Simulation summary

r2SCAN+U run on rhombohedral Cs4Mn3V4O15 (R3) finished: calculated band gap = 1.96 eV
AM05 run on fcc Ir (Fm-3m), +3.6% uniaxial strain along [001], other dimensions held finished: calculated band gap = 0.00 eV [measured: unstrained Ir (Fm-3m): band gap 0 eV (a metal, no gap)]
HSE06 run on dolomite-type BaSn(BO3)2 finished: calculated band gap = 5.72 eV
LDA run on cubic rubidium telluride, [001] axis strained uniaxially by -3% finished: calculated band gap = 1.80 eV [measured: unstrained Rb2Te (phase not stated): band gap 3.3 eV]
r2SCAN run on tetragonal Ti2ZnB2 (I41/amd) finished: calculated band gap = 0.00 eV
HSE06@PBE run on B2AlN3 (I-4m2) finished: calculated band gap = 4.58 eV
RPBE run on rhombohedral ScInAl2N4 (R3m) finished: calculated band gap = 1.59 eV
GW (G0W0@PBE) run on c-boron nitride, [110] axis strained uniaxially by -1.5% finished: calculated band gap = 5.91 eV [measured: unstrained BN (zincblende, F-43m): band gap 6.4 eV (300 K, indirect)]